Sn (tin) (P6/mmm, hexagonal), no spin; r2SCAN+rVV10; volume per atom 27.0 Å³ per atom; vs observed: Sn (I41/amd): volume 27.06 Å³/atom (298 K, diffraction)
Hf2SSe2Te (P3m1, trigonal); DFT (LDA); volume per atom 23.7 Å³ per atom
KTlTaBr6 (P-31c); r2SCAN+rVV10; volume per atom 35.1 Å³ per atom
NbPd7Pt4 (P-1, triclinic); DFT (r2SCAN); volume per atom 15.2 Å³ per atom
Bi2Ge2O7 (Fd-3m, cubic); SCAN; volume per atom 11.9 Å³ per atom
N4NpPuSr2 (P2/m, monoclinic); DFT (r2SCAN); volume per atom 16.6 Å³ per atom
CuSn8Y4 (Pmm2, orthorhombic); DFT (r2SCAN); volume per atom 25.3 Å³ per atom
Sn3Ti2 (Fdd2, orthorhombic); DFT (r2SCAN); volume per atom 21.4 Å³ per atom